DFT results

* 3C-silicon carbide in F$\bar{4}$3m, no. 216, substitutional Co on the C site: DD-RSH-CAM (remark: further charges may be stable) ZPL of the conduction-band-to-defect transition (initial charge state +3) 1.79 eV, lattice relaxation energy for electron capture by the +3 charge state 0.29 eV, avg. phonon energy (e⁻ capture at q = +3) 80 meV, lower bound to the Huang-Rhys S factor for electron capture at a centre in charge state +3 3.6, configuration-coordinate crossing-point barrier for electron capture by the +3 charge state 1.98 eV, luminescence peak if a centre of charge +3 captures an electron radiatively 1.50 eV
* Bi$_{8}$SiF$_{6}$ in P1, no. 1, wavelength: 193: HSE06 with independent particles α$_{HSE06}$(193 nm) 115.50 per μm, ε$_{∞}$ (HSE06-IPA) 11.18
* SrAsH in P2$_{1}$/m, no. 11: PBEsol0+SOC bulk modulus B 38 GPa
* IrBa$_{2}$O$_{4}$ in P4/mmm, no. 123: DFT (r2SCAN) avg. spin mag. moment per Ir (own + induced) 2.94 Bohr magnetons
* ordered Mg$_{2}$In$_{0.5}$Ga$_{2.5}$ in P4/mmm, no. 123: DFT (r2SCAN) Mg–Ga nearest-neighbor distance 2.92 Å, distance between nearest indium atoms 3.09 Å
* X2 phase yttrium orthosilicate, Si vacancy: r2SCAN with HSE06 band edges E(3+/2+) - E$_{VBM}$ 0.51 eV, E$_{CBM}$ - E(3+/2+) 6.00 eV, E(2+/+) - E$_{VBM}$ 1.29 eV, E$_{CBM}$ - E(2+/+) 5.22 eV, E(+/0) - E$_{VBM}$ 2.26 eV, E$_{CBM}$ - E(+/0) 4.25 eV
* fergusonite lanthanum niobate, +1.6% uniaxial strain along [001]: hybrid DFT (HSE06) computed direct band gap 5.575 eV; vs lab value: LaNbO4 (C2/c): optical gap = 4.35 eV (from a fit that allows for excitons, at an unstated temperature, by diffuse reflectance, on a powder)
* Hg$_{2}$MgSSe$_{2}$ in Cmc2$_{1}$, no. 36: BLYP cell volume per atom 29.8 Å³ per atom